Computed values

According to GGA-PBEsol, BaMnGe [P4/nmm, tetragonal] (pressure: 4 GPa) has an average volume per atom of 21.2 Å³ per atom. In the lab, BaMnGe (P4/nmm) at ambient pressure shows a volume of 26.73 Å³/atom (diffraction).
According to r²SCAN, Al6Sb5As [Cm, monoclinic] has an average volume per atom of 28.3 Å³ per atom.